Compound & Symmetry & Case & Method & Remark & Computed Eg [eV] & measured \\
\hline
PdCoRb2O4 & #38 & - & r2SCAN+U & - & 1.04 & - \\
ZrRa2Se4 & #139 & - & DFT-HSE06 & - & 1.05 & - \\
ordered InAs0.8Sb0.2 & #82 & - & PBEsol+D3(BJ) & - & 0.00 & - \\
VPbLi2Cl6 & #146 & - & DFT-HSE06 & - & 3.78 & - \\
double perovskite WMgLaNaO6 & #12 & - & DFT-HSE06 & - & 4.63 & - \\
AuRuSc2 & #123 & - & DFT-r2SCAN & - & 0.00 & - \\
HgCdTeSe & Cc & - & DFT-HSE06 & - & 0.66 & - \\
Gd5Sr2Sb3Te4 & #139 & - & DFT-r2SCAN & - & 0.00 & - \\
TaEu2CeO6 & #14 & - & DFT-HSE06 & - & 2.15 & - \\
Bi2CuRuO6 & #146 & at 4 GPa & DFT-HSE06 & not the ground state; doubtful & 0.93 & - \\
C10H8N2S2 & #14 & at 1 GPa & HSE06+D3 & - & 3.61 & - \\
alpha-SnSe & Pnma & +2.25% shear strain between [100] and [001] & r2SCANh & - & 1.25 & unstrained SnSe (orthorhombic Pnma layered): band gap = 0.83 eV (295 K, near-infrared absorption spectroscopy) \\
SnNiNb & #216 & at 3 GPa & HSE12s & - & 0.00 & - \\
YPt5Ge & P4/mmm & - & DFT-r2SCAN & - & 0.00 & - \\
C10H11N3O3 & P-1 & - & DFT-HSE06 & - & 3.24 & - \\
Al2SrTeO6 & #15 & - & DFT-r2SCAN & - & 3.81 & - \\
ZnLi2K3F8 & #12 & - & DFT-HSE06 & - & 2.56 & - \\
AgThSbO & #129 & - & DFT-HSE06 & without spin-orbit coupling & 0.18 & - \\
ScCeRbSe5 & #63 & - & DFT-HSE06 & - & 1.33 & - \\
NbZrAcO6 & #14 & - & PBE0 & - & 5.68 & - \\
Sm2PrRb3Se6 & #12 & - & r2SCAN+rVV10 & 4f levels left out & 2.17 & - \\
Fe5Al3 & Cmmm & +0.75% uniaxial strain along [001] & DFT (LDA) & - & 0.00 & - \\
H5NBr2 & #44 & at 2 GPa & HSE06+D3 & - & 5.93 & - \\
Ga4SrBaO8 & #1 & - & DFT-HSE06 & - & 4.78 & - \\
Rh2O3(II)-type Fe2O3 & - & +1% [100] uniaxial strain, lateral dimensions fixed & DFT-HSE06 & - & 2.23 & unstrained Fe2O3 (hematite, R-3c): band gap = 2.2 eV \\
SnO & #87 & - & rev-vdW-DF2 & - & 1.16 & SnO (P4/nmm): band gap = 0.7 eV \\
InAuYLi & #216 & same cell size and shape as LiYAuAl & DFT-PBEsol & - & 0.28 & - \\
TaNa3O4 & #13 & - & r2SCAN+rVV10 & - & 5.20 & - \\
ScLaTeO6 & #163 & - & DFT-r2SCAN & - & 4.15 & - \\
PbInCl3 & R-3 & - & r2SCAN+rVV10 & - & 2.51 & - \\
Al2MgSe4 & #46 & C2 site ordering & DFT-PBEsol & - & 1.53 & - \\
CaMg2Bi2 & P-3m1 & on the r2SCAN+rVV10 structure & mTASK & - & 2.05 & - \\